First-principles data

[hybrid DFT (HSE06)] ordered Hf₀.₅Zr₀.₅WSi₂ in No. 47: DOS near EF (about ±0.2 eV) = 0.426 states/eV per atom
[r²SCAN+U] Ba₃Mn₂NbO₉ in No. 12 (remark: has imaginary modes): lowest phonon frequency ω_min (imaginary shown as negative) = -306 1/cm, phonon cutoff frequency = 762 1/cm
[r²SCAN+U] SrLa₃NiCoO₈ in No. 6: effective electron mass in the a direction = 1.8 m₀, electron m* (∥ b) = 2.7 m₀
[r²SCAN+rVV10] CuAlTe₂ in No. 122, temp. 300 K: κL,a = 11 W/(m·K), κL along b = 11 W/(m·K), κL,c = 11 W/(m·K) [experimental value: thermal conductivity 0.032 W/(cm K) (chalcopyrite), thermal conductivity 5.6 W/(m K) (300 K, less the electrons' part)]
[DFT (r2SCAN)] Sm₃Co₄Ge₁₃ in No. 223: Sm 5d contribution to N(EF) in states per eV per Sm atom = 0.28, Co 3d contribution to N(EF) in states per eV per Co atom = 0.38, Ge 4s contribution to N(EF) in states per eV per Ge atom = 0.037, Ge 4p contribution to N(EF) in states per eV per Ge atom = 0.20
[hybrid DFT (HSE06)] m-HfO₂, Sr–Sc defect pair (Sr(Hf)–Sc(Hf)) (remark: the host may rearrange around Sc_Hf–Sr_Hf(0); the host may rearrange around Sc_Hf–Sr_Hf(-1)): charge-state transition level (0/1-) referenced to the VBM = 0.91 eV, charge-state transition level (0/1-) under the CBM = 4.78 eV
[DFT (r2SCAN)] MoNi6Ga in P4/mmm: ρλ along the worst axis = 26.8 ×10⁻¹⁶ Ω m²
[DFT (r2SCAN)] ZnBeCr₄S₈ in No. 216: abs(CQ) for Be = 0.022 MHz, Be NQR frequency ν_NQR (highest line) = 0.011 MHz, Vzz at the Cr nucleus = 0.28 ×10²¹ V/m², asymmetry parameter η of the Cr EFG tensor = 0.86, abs(CQ) for Cr = 1.00 MHz, Cr NQR frequency ν_NQR (highest line) = 0.558 MHz
[DFT (r2SCAN)] Hf₂Ta₃Ge₄ in No. 14: mean atomic volume = 17.2 Å3/atom
[DFT (LDA)] MoIr₃ in No. 194, Ir-site Ti, 1 out of 18 (remark: doubtful: it includes the strain energy of another functional's geometry): ΔE_sub = -0.69 eV
[WC] Rb₂CdF₂Br₂ in No. 139: lowest ω_opt(Γ) (< 0 if imaginary) = 41.70 1/cm
[DFT (r2SCAN)] ZnSbF₅ in No. 9: effective mass of electrons = 0.82 m₀
[DFT (r2SCAN)] AgPd₂Zn in No. 225, initial space group: Fm-3m: second-order elastic constant C44 = 58.92 GPa, polycrystalline Poisson's ratio ν (Hill average) = 0.417
[HSE06 + spin-orbit coupling] In₀.₂₅Al₀.₇₅As₀.₅₆₂₅P₀.₄₃₇₅/InP interface on a (001) InP substrate: CBO (second layer − the first layer) = -0.346 eV, VBO (first layer − the second layer) = 0.062 eV, calculated Eg(first layer) = 1.669 eV, calculated Eg(second layer) = 1.384 eV
[DFT (r2SCAN)] MgScO(BO₃) in No. 62, temp. 300 K: 50% thermal conductivity accumulation frequency = 92 1/cm, 90% thermal conductivity accumulation frequency = 282 1/cm
[DFT (r2SCAN)] double perovskite Ba₂ScNbO₆ in No. 225: compression modulus = 160 GPa